First-principles data

According to r2SCAN meta-GGA, Zr3C2Te [P-3m1] has a mass density of 7.10 g cm⁻³, an energy above the convex hull of competing phases of 55 meV atom⁻¹, a cohesive energy per atom of 6.74 eV per atom and a density of states at the Fermi energy of 0.31 per eV per atom. At the r²SCAN+U+rVV10 level, MgNiI4 [P2/m] shows a volume per atom of 32.1 Å^3/atom. According to r2SCAN meta-GGA, Sc3Mg2Ru [Cmmm] has a worst-axis ρ0λ of 41.3 ×10⁻¹⁶ Ω m². At the r2SCAN meta-GGA level, a film of ReB2 on ZnS(001) shows a specific interfacial energy of 2.82 J/m². Experimentally, AgGaSe2 (I-42d) has a volume of 24.26 Å³/atom (diffraction). According to r²SCAN+D3(BJ)-ATM, AgGaSe2 [P-4m2] has a volume per atom of 24.5 Å^3/atom. At the optB88-vdW level, ZnInGaSnN4 [Pm] shows a volume per atom of 14.1 Å^3/atom. According to r2SCAN meta-GGA, α-Dy2S3 (gap: G0W0, wavelength: 589, thickness: 500) (remark: 4f levels left out) has a theoretical Kane parameter Ep for the transition across the lowest direct bandgap of 0.00 eV. At the DFT-LDA level, Ti5In [P-62m] (+1% (0001) biaxial strain) shows a N(E) within ~0.2 eV of EF of 1.003 states/eV per atom. At the r2SCAN meta-GGA level, LuScTaNbO8 [P2] (remark: doubtful) shows a directional harmonic mean hole mass ⟨1/mh*⟩⁻¹ of 2.416 m0. At the r²SCAN+rVV10 level, Sr2P [Cmce] shows a distance to the convex hull of 79 meV atom⁻¹, a cohesive energy per atom of 3.48 eV per atom and a mass density of 2.69 g cm⁻³. At the SevenNet-0 (machine-learned potential) level, GaAlBSb3 [Cm] shows a volume per atom of 25.2 Å^3/atom. Measurements on MnO2 (P42/mnm) find an ordered moment of 2.34 μB (for Mn). At the r²SCAN+U level, CdI2-type MnO2 shows a maximum local moment m_max of 2.71 μB, a magnetisation μ0M of 1.05 T and an energy gain of the FM state over the most stable alternative spin configuration of 1 meV per magnetic atom. According to r2SCAN meta-GGA, Bi4Ir6O19 [I23] (remark: the magnetic order is undecided) has a maximum local moment m_max of 0.48 μB, a magnetisation μ0M of 0.05 T, a spin polarization ratio at the Fermi energy (absolute value) of 9 % and an energy gain of the FM state over the most stable alternative spin configuration of -10 meV per magnetic atom. At the r²SCAN with HSE06 band edges level, Ru2Si on GaP(110) (remark: this method failed a lab check: a barrier's change between two contacts on one III–V crystal; this method failed a lab check: a barrier's change between two nitrides or other such compounds on Si or Ge) shows a ΦBn of 1.36 eV and a ΦBp of 0.88 eV. According to r²SCAN shifted to the HSE06 gap, Rb3Ca2PaO6 [C2/m] has a n∞ of 1.79, a high-frequency dielectric constant ε∞ of 3.19, a real part of the complex refractive index at 589 nm of 1.81, a long-wavelength Δn of 0.039, a double refraction for 589 nm light of 0.041 and a reciprocal dispersive power of 46. At the r2SCAN meta-GGA level, Hf2TiP2 [P4/mbm] shows a bare conduction-electron plasma energy Ep of 2.63 eV, an unscreened plasma energy (minimum over polarisation directions) of 2.50 eV, a first (lowest) plasmon energy of 19.86 eV, an opaque-surface solar absorptance α_sol of 44 %, a light transmittance τv of a 10 nm layer of 29 % and a hyperbolic bandwidth of 0.00 eV. According to AM05, BaSrLaTaO6 [Cm] (under uniaxial strain of -1.5% in the [001] direction) has a theoretical band-gap energy of 3.62 eV. At the r²SCAN+rVV10 level, Sn4BiSb5 [I4/mmm] shows a bare conduction-electron plasma energy Ep of 7.89 eV, an unscreened plasma energy (minimum over polarisation directions) of 7.79 eV, a first (lowest) plasmon energy of 5.06 eV, a localised surface plasmon Q factor (−ε1/ε2) for 633 nm light of 1.8, an opaque-surface solar absorptance α_sol of 14 % and a light transmittance τv of a 10 nm layer of 14 %. According to HSE06 hybrid DFT, HfMoZrCN2 [Cmcm] has an E_f of -0.99 eV per atom. At the PET-MAD-S 1.6 (machine-learned potential) level, Si substituting for As (site 2 of 2) in In6PAs2Sb3 [P3m1] (1 in 6) shows a ΔE_sub of 1.41 eV. According to HSEsol, NbVO4 [Pmc21] (remark: doubtful) has a theoretical band-gap energy of 2.16 eV. At the r²SCAN+rVV10 level, TiMoTaSe6 [P3m1] shows a theoretical band-gap energy of 0.00 eV. At the r²SCAN+U level, CoFeRhO4 [P4122] shows an electron effective mass mn* (density of states) of 19 m0, an effective DOS Nc (T = 300 K) of 2.1e+21 cm^-3, an energy separation to the next conduction band of the same spin of 0.00 eV, an energy offset to the CBM of the other spin channel of 0.25 eV, a mh* of 3.0 m0 and a hole density-of-states effective mass of 1.9 m0. At the r²SCAN+U level, Co3TiO8 [P63mc] shows a hole effective mass in the ab plane of 18 m0 and a hole effective mass along c of 19 m0. According to anisotropic Eliashberg theory in r²SCAN, Hf6CN5 [C2/m] has an anisotropic Eliashberg Tc (r2SCAN) of 4.1 K. According to r2SCAN meta-GGA, SrTa2S5O [Cm] has a ⟨ε∞⟩ of 7.165 and a long-wavelength index of refraction (isotropic average) of 2.677. According to r²SCAN with HSE06 band edges, V_{O} in ferroelectric orthorhombic HfO2 (4a position (0.13, 0.43, 0.36), optimal growth conditions for forming this defect) (remark: further charges may be stable) has a defect formation energy with EF halfway between the VBM and CBM of -0.38 eV. At the r2SCAN meta-GGA level, K2NaTa3O9 [P-3m1] (remark: doubtful: two programs disagree under PBEsol) shows a lowest Γ-point phonon frequency excluding acoustic modes (imaginary reported as negative) of -36.94 cm-1. At the r²SCAN+rVV10 shifted to the HSE06 gap level, Rb2VS3 [Cmcm] shows a theoretical onset energy in excess of the band gap Eg of 0.08 eV, a direct optical absorption onset E_onset at 10 μm⁻¹ of 2.15 eV, a direct optical absorption coefficient α at λ = 589 nm of 5.9 per μm and a photovoltaic efficiency limit of a 0.5 μm film from direct optical transitions of 21.5 %. According to r²SCAN+rVV10 with HSE06 band edges, interstitial H in V2O5 [Cmcm] (remark: further charges may be stable) has a trap level Et − Ev (+1/0) of 2.98 eV and a trap depth Ec − Et (+1/0) of 0.72 eV. At the HSE06 with spin–orbit coupling level, a Ga0.25In0.75As/In0.25Al0.75P0.25Sb0.75 heterostructure, pseudomorphic on GaSb(001) shows a CBM of In0.25Al0.75P0.25Sb0.75 relative to Ga0.25In0.75As of 1.256 eV, a VBM of Ga0.25In0.75As relative to In0.25Al0.75P0.25Sb0.75 of -0.092 eV, a theoretical band gap Eg of Ga0.25In0.75As of 0.194 eV and a theoretical band gap Eg of In0.25Al0.75P0.25Sb0.75 of 1.357 eV. According to r²SCAN+D3(BJ), C6H10N2O4 [Ibam] (under 4 GPa pressure) has a theoretical band-gap energy of 1.53 eV.